Experiment gives SrLaAlO4 (tetragonal, I4/mmm) a density of 5.93 g/cm³. We ran r²SCAN on SrLaAlO4 (space group No. 63) and found that its density ρ is 5.94 g/cm3 and its cohesive energy is 6.40 eV/atom.
We ran rSCAN on YGa2 (space group No. 191) and found that its DOS near E_F (about ±0.2 eV) is 0.360 states/eV per atom and its average electron speed at the Fermi level is 6.851 10⁵ m/s.
When Hg3BO3 (space group No. 148) is calculated with r²SCAN, the magnetic moment per atom is 0.0 μ_B/atom.
We ran PET-OMAD-S (machine-learned potential) on ordered Hf0.75Ti0.25C (space group No. 221) and found that its shear modulus (VRH average) is 158.2 GPa, its E_Hill is 387.5 GPa, its highest Γ-point phonon frequency of the simulation cell is 592.6 cm-1, its formation energy referenced to the Fm-3m phases of TiC and HfC is 44.54 meV atom⁻¹, its Hill-averaged Poisson ratio is 0.225 and its longitudinal sound velocity v_l (polycrystalline) is 6.318 km s⁻¹.
Experimentally, Rh2Sn (Pnma) has a volume of 15.94 Å³/atom (diffraction). We ran r²SCAN on Rh2Sn (space group No. 62) and found that its mean atomic volume is 16 Å³/atom.
We ran optB88-vdW on TaTiC2 (space group No. 160) and found that its theoretical bandgap energy is 0.0 eV.
We ran r2SCAN+rVV10 on Li3TlCl6 (space group No. 163) and found that its magnetic moment per atom is 0.0 μ_B/atom.
When YBCO (Ba2YCu3O7) (wavelength: 633, thickness: 10) is calculated with PBEsol, the spectrally averaged (400–700 nm) volume-normalised absorption of a small nanosphere in water is 24.5 μm² per μm³, the spectrally averaged (700–1350 nm) volume-normalised absorption of a small nanosphere in water is 18.9 μm² per μm³ and the imaginary part of the interband dielectric function averaged over 800–2500 nm is 6.3.